According to GGA-PBE, C49 TiGe2 has a V/N of 16 A^3/atom. In experiments on TiGe2 (Fddd), the volume is 15.97 Å³/atom (diffraction). According to rev-vdW-DF2, a neutral B vacancy in BN [Fmm2] (24-atom cell) has a mean radial shift ⟨Δr⟩ of the defect's first neighbours (negative if inward) of 0.074 Å and a maximum host-atom displacement of 0.083 Å. According to GGA-PBE, rutile NiF2 has a highest magnetic moment on any atom of 1.61 μB, a magnetisation μ0M of 0.00 T and an E(lowest non-FM order) − E(FM) of -59 meV per magnetic atom. When it is measured, the ordered moment is 2 μB (rutile, for Ni). According to an estimate of Eu²⁺'s light (r²SCAN+U ΔSCF and a learned potential's force constants, scaled to measurement), cubic K2SiF6 [Fm-3m] has an estimated energy of the Eu(II) 5d → 4f emission transition of 3.72 eV. According to r2SCAN meta-GGA, intermetallic Sr2Pd2Zn [Immm] has an electrical resistivity at 300 K of 14 micro-ohm cm. According to r²SCAN+D4, (HClO)2(Cl2) [P21/c] has a density of 1.85 g/cm3 and an energy relative to the most stable decomposition products of 136 meV per atom. At the r2SCAN meta-GGA level, iron beryllium silicide (Fe2Be2Si) [I4/mmm] (no spin) shows a computed band-gap energy of 0.0 eV. According to r²SCAN+rVV10, Na2BeB2O5 [C2/c] has a density of 2.59 g/cm3, an energy relative to the most stable decomposition products of -11 meV per atom and a cohesive energy (E_coh) of 5.89 eV per atom. At the GGA-PBEsol level, rock-salt HfC (+3% shear strain between [001] and [110]) shows a mean NN distance of 2.304 Å, a minimum distance from Hf to its nearest neighbors of 2.304 Å and a distance from hafnium to the furthest atom in its first coordination sphere of 2.304 Å. At the r²SCAN+D3(BJ) level, a sheet of α-HgI2 [P42/nmc] (5 layers) shows a cleaving energy of 0.2 J/m². According to r²SCAN+rVV10, calcium palladium oxide (Ca3PdO4) [Immm] has a lowest directional κL at 300 K (r2SCAN+vdW) of 4.51 W/m·K, an off-diagonal share of the lattice thermal conductivity at 300 K from r2SCAN Boltzmann transport of 8 %, a mode-averaged phonon linewidth normalized by frequency at 300 K in r2SCAN with van der Waals corrections of 3.0 %, a lattice thermal conductivity anisotropy κ_max/κ_min at 300 K (dispersion-corrected r2SCAN) of 1.4, a phonon mean-free-path at a normalised accumulated thermal conductivity of 0.5 at 300 K (Peierls–Boltzmann equation, r²SCAN) of 7.0 nm and a Tr(κL)/3 of the isotopically pure material at 300 K (BTE, r2SCAN functional) of 5.48 W/m·K. At the WC level, rock-salt SnAs [Fm-3m] shows a V/N of 23 A^3/atom.